First ionisation energy
- rubidium: 403 kJ/mol
- titanium: 659 kJ/mol
- chromium: 653 kJ/mol
- uranium: 598 kJ/mol